First-principles data

formula, symmetry, system, method, result, experimental value
HgYCsSe3, #63, using the r2SCAN-rVV10 relaxed structure, DFT-HSE06, calculated smallest valence-to-conduction band separation at the same k-point 2.36 eV, "band gap = 2.54 eV (single crystal, (001) face, single-crystal optical absorption)"
ordered Ba0.8Sr0.2Te, #139, -, r2SCAN+rVV10, calculated smallest valence-to-conduction band separation at the same k-point 1.94 eV; calculated Eg (with SOC) 1.64 eV, -
Ag2CuSbS4, Pmn21, -, DFT-HSE06, calculated smallest valence-to-conduction band separation at the same k-point 1.04 eV; calculated Eg (with SOC) 1.04 eV; density ρ 4.82 g cm⁻³; E_compound − E_competing phases 13 meV per atom, -
Mg3Rb2GeAs4, #21, -, DFT-HSE06, calculated smallest valence-to-conduction band separation at the same k-point 1.44 eV; calculated Eg (with SOC) 1.23 eV, -